Computed values

When AlFeLa in C2/m, #12 is calculated with DFT-r2SCAN (remark: metallic, and in good metals electrons carry most of the heat), the bulk modulus divided by modulus of rigidity is 1.82, the longitudinal wave velocity is 4.17 km s⁻¹, the shear wave velocity is 2.35 km s⁻¹, the average acoustic velocity is 2.61 km s⁻¹, the Θ<sub>D</sub> is 278 K and the minimum lattice thermal conductivity κ<sub>min</sub> is 0.63 W/m·K.

When LaAu2AlSi in P4/nmm is calculated with DFT-r2SCAN (remark: metallic, and in good metals electrons carry most of the heat), the bulk modulus divided by modulus of rigidity is 2.17, the longitudinal wave velocity is 4.31 km s⁻¹, the shear wave velocity is 2.31 km s⁻¹, the average acoustic velocity is 2.58 km s⁻¹, the Θ<sub>D</sub> is 282 K and the minimum lattice thermal conductivity κ<sub>min</sub> is 0.67 W/m·K.

We ran r2SCAN+rVV10 on BiAgP<sub>2</sub>Se<sub>6</sub> in R-3, #148 and found that its bulk modulus divided by modulus of rigidity is 2.07, its longitudinal wave velocity is 2.82 km s⁻¹, its shear wave velocity is 1.53 km s⁻¹, its average acoustic velocity is 1.71 km s⁻¹, its Θ<sub>D</sub> is 172 K and its minimum lattice thermal conductivity κ<sub>min</sub> is 0.38 W/m·K.

We ran DFT-r2SCAN on RuOF<sub>2</sub> in P2<sub>1</sub>/c, #14 and found that its bulk modulus divided by modulus of rigidity is 1.98, its longitudinal wave velocity is 4.39 km s⁻¹, its shear wave velocity is 2.41 km s⁻¹, its average acoustic velocity is 2.68 km s⁻¹, its Θ<sub>D</sub> is 341 K and its minimum lattice thermal conductivity κ<sub>min</sub> is 0.93 W/m·K.

When layered perovskite In<sub>2</sub>La<sub>2</sub>BaO<sub>7</sub> is calculated with DFT-r2SCAN, the bulk modulus divided by modulus of rigidity is 2.41, the longitudinal wave velocity is 5.54 km s⁻¹, the shear wave velocity is 2.86 km s⁻¹, the average acoustic velocity is 3.21 km s⁻¹, the Θ<sub>D</sub> is 385 K and the minimum lattice thermal conductivity κ<sub>min</sub> is 1.0 W/m·K.

We ran DFT-r2SCAN on SnV<sub>4</sub>C<sub>2</sub>As in P-6m2, #187 (remark: metallic, and in good metals electrons carry most of the heat) and found that its bulk modulus divided by modulus of rigidity is 1.78, its longitudinal wave velocity is 6.54 km s⁻¹, its shear wave velocity is 3.70 km s⁻¹, its average acoustic velocity is 4.12 km s⁻¹, its Θ<sub>D</sub> is 526 K and its minimum lattice thermal conductivity κ<sub>min</sub> is 1.4 W/m·K.

We ran DFT-r2SCAN on 4H-ZnSe and found that its bulk modulus divided by modulus of rigidity is 2.18, its longitudinal wave velocity is 4.46 km s⁻¹, its shear wave velocity is 2.38 km s⁻¹, its average acoustic velocity is 2.66 km s⁻¹, its Θ<sub>D</sub> is 279 K and its minimum lattice thermal conductivity κ<sub>min</sub> is 0.64 W/m·K. Measurements on ZnSe (F-43m) find a longitudinal speed of sound of 4.37 km/s and a transverse speed of sound of 2.46 km/s. Measurements on ZnSe (cubic, F-43m) find a Debye temperature of 270 K (single crystal).

We ran DFT-r2SCAN on Zn<sub>6</sub>AuFe in P4/mmm, #123 (remark: metallic, and in good metals electrons carry most of the heat) and found that its bulk modulus divided by modulus of rigidity is 3.36, its longitudinal wave velocity is 4.12 km s⁻¹, its shear wave velocity is 1.90 km s⁻¹, its average acoustic velocity is 2.14 km s⁻¹, its Θ<sub>D</sub> is 265 K and its minimum lattice thermal conductivity κ<sub>min</sub> is 0.76 W/m·K.

We ran DFT-r2SCAN on Ta<sub>2</sub>ScB<sub>6</sub> in P6/mmm, #191 (remark: metallic, and in good metals electrons carry most of the heat) and found that its bulk modulus divided by modulus of rigidity is 1.15, its longitudinal wave velocity is 8.00 km s⁻¹, its shear wave velocity is 5.08 km s⁻¹, its average acoustic velocity is 5.59 km s⁻¹, its Θ<sub>D</sub> is 792 K and its minimum lattice thermal conductivity κ<sub>min</sub> is 2.3 W/m·K.

We ran DFT-r2SCAN on BaGe<sub>3</sub> in P6<sub>3</sub>/mmc, #194 (remark: metallic, and in good metals electrons carry most of the heat) and found that its bulk modulus divided by modulus of rigidity is 1.92, its longitudinal wave velocity is 3.30 km s⁻¹, its shear wave velocity is 1.83 km s⁻¹, its average acoustic velocity is 2.04 km s⁻¹, its Θ<sub>D</sub> is 205 K and its minimum lattice thermal conductivity κ<sub>min</sub> is 0.44 W/m·K. Experimentally, it has a Debye temperature of 205 K (polycrystal, calorimetric, normal-state low-temperature heat capacity).

We ran r2SCAN+rVV10 on C<sub>18</sub>H<sub>16</sub>CoN<sub>6</sub>O<sub>2</sub>S<sub>2</sub> in P-1, #2 and found that its bulk modulus divided by modulus of rigidity is 2.76, its longitudinal wave velocity is 3.91 km s⁻¹, its shear wave velocity is 1.93 km s⁻¹, its average acoustic velocity is 2.17 km s⁻¹, its Θ<sub>D</sub> is 298 K and its minimum lattice thermal conductivity κ<sub>min</sub> is 0.92 W/m·K.

When Pt<sub>2</sub>RuY<sub>3</sub> in P4/mmm, #123 is calculated with DFT-r2SCAN (remark: metallic, and in good metals electrons carry most of the heat), the bulk modulus divided by modulus of rigidity is 2.65, the longitudinal wave velocity is 4.22 km s⁻¹, the shear wave velocity is 2.12 km s⁻¹, the average acoustic velocity is 2.37 km s⁻¹, the Θ<sub>D</sub> is 258 K and the minimum lattice thermal conductivity κ<sub>min</sub> is 0.63 W/m·K.

When AuCl in I4<sub>1</sub>/amd, #141 is calculated with r2SCAN+rVV10, the bulk modulus divided by modulus of rigidity is 5.83, the longitudinal wave velocity is 1.92 km s⁻¹, the shear wave velocity is 0.72 km s⁻¹, the average acoustic velocity is 0.82 km s⁻¹, the Θ<sub>D</sub> is 84 K and the minimum lattice thermal conductivity κ<sub>min</sub> is 0.22 W/m·K.

When β-MgCl2 in P-3m1 is calculated with r2SCAN+rVV10, the bulk modulus divided by modulus of rigidity is 1.68, the longitudinal wave velocity is 4.21 km s⁻¹, the shear wave velocity is 2.43 km s⁻¹, the average acoustic velocity is 2.69 km s⁻¹, the Θ<sub>D</sub> is 286 K and the minimum lattice thermal conductivity κ<sub>min</sub> is 0.64 W/m·K.

We ran DFT-r2SCAN on Co<sub>2</sub>CaGeN in Cmcm, #63 (remark: metallic, and in good metals electrons carry most of the heat) and found that its bulk modulus divided by modulus of rigidity is 1.67, its longitudinal wave velocity is 6.10 km s⁻¹, its shear wave velocity is 3.52 km s⁻¹, its average acoustic velocity is 3.91 km s⁻¹, its Θ<sub>D</sub> is 488 K and its minimum lattice thermal conductivity κ<sub>min</sub> is 1.3 W/m·K.

We ran DFT-r2SCAN on ZnFeY<sub>3</sub> in C2/m, #12 (remark: metallic, and in good metals electrons carry most of the heat) and found that its bulk modulus divided by modulus of rigidity is 2.68, its longitudinal wave velocity is 3.86 km s⁻¹, its shear wave velocity is 1.93 km s⁻¹, its average acoustic velocity is 2.16 km s⁻¹, its Θ<sub>D</sub> is 220 K and its minimum lattice thermal conductivity κ<sub>min</sub> is 0.50 W/m·K.

We ran DFT-r2SCAN on Ni<sub>2</sub>SbTe<sub>3</sub> in C2/m, #12 (remark: metallic, and in good metals electrons carry most of the heat) and found that its bulk modulus divided by modulus of rigidity is 2.32, its longitudinal wave velocity is 3.02 km s⁻¹, its shear wave velocity is 1.58 km s⁻¹, its average acoustic velocity is 1.77 km s⁻¹, its Θ<sub>D</sub> is 185 K and its minimum lattice thermal conductivity κ<sub>min</sub> is 0.43 W/m·K.

We ran DFT-r2SCAN on HfCrPtO<sub>6</sub> in P4<sub>2</sub>nm, #102 and found that its bulk modulus divided by modulus of rigidity is 2.57, its longitudinal wave velocity is 6.48 km s⁻¹, its shear wave velocity is 3.28 km s⁻¹, its average acoustic velocity is 3.67 km s⁻¹, its Θ<sub>D</sub> is 492 K and its minimum lattice thermal conductivity κ<sub>min</sub> is 1.5 W/m·K.

When CuCaP<sub>2</sub> in Cmcm, #63 is calculated with DFT-r2SCAN (remark: metallic, and in good metals electrons carry most of the heat), the bulk modulus divided by modulus of rigidity is 2.63, the longitudinal wave velocity is 5.72 km s⁻¹, the shear wave velocity is 2.87 km s⁻¹, the average acoustic velocity is 3.22 km s⁻¹, the Θ<sub>D</sub> is 370 K and the minimum lattice thermal conductivity κ<sub>min</sub> is 0.95 W/m·K.

We ran DFT-r2SCAN on LaRuPd2Ga4 in R-3m (remark: metallic, and in good metals electrons carry most of the heat) and found that its bulk modulus divided by modulus of rigidity is 2.14, its longitudinal wave velocity is 4.61 km s⁻¹, its shear wave velocity is 2.47 km s⁻¹, its average acoustic velocity is 2.76 km s⁻¹, its Θ<sub>D</sub> is 315 K and its minimum lattice thermal conductivity κ<sub>min</sub> is 0.78 W/m·K.

When Ta<sub>3</sub>RuS<sub>6</sub> in P6<sub>3</sub>22, #182 is calculated with DFT-r2SCAN (remark: metallic, and in good metals electrons carry most of the heat), the bulk modulus divided by modulus of rigidity is 1.35, the longitudinal wave velocity is 5.44 km s⁻¹, the shear wave velocity is 3.32 km s⁻¹, the average acoustic velocity is 3.67 km s⁻¹, the Θ<sub>D</sub> is 424 K and the minimum lattice thermal conductivity κ<sub>min</sub> is 1.0 W/m·K.

We ran DFT-r2SCAN on RhScBa<sub>2</sub>O<sub>6</sub> in Fm-3m, #225 and found that its bulk modulus divided by modulus of rigidity is 1.70, its longitudinal wave velocity is 6.63 km s⁻¹, its shear wave velocity is 3.81 km s⁻¹, its average acoustic velocity is 4.23 km s⁻¹, its Θ<sub>D</sub> is 530 K and its minimum lattice thermal conductivity κ<sub>min</sub> is 1.4 W/m·K.

When C<sub>8</sub>H<sub>12</sub>N<sub>2</sub>O<sub>2</sub> in P2<sub>1</sub>/c, #14 is calculated with r2SCAN+rVV10, the bulk modulus divided by modulus of rigidity is 2.24, the longitudinal wave velocity is 3.97 km s⁻¹, the shear wave velocity is 2.10 km s⁻¹, the average acoustic velocity is 2.35 km s⁻¹, the Θ<sub>D</sub> is 349 K and the minimum lattice thermal conductivity κ<sub>min</sub> is 1.1 W/m·K.

We ran DFT-r2SCAN on TiHfSi<sub>4</sub> in Amm2, #38 (remark: metallic, and in good metals electrons carry most of the heat) and found that its bulk modulus divided by modulus of rigidity is 1.25, its longitudinal wave velocity is 6.73 km s⁻¹, its shear wave velocity is 4.19 km s⁻¹, its average acoustic velocity is 4.62 km s⁻¹, its Θ<sub>D</sub> is 555 K and its minimum lattice thermal conductivity κ<sub>min</sub> is 1.4 W/m·K.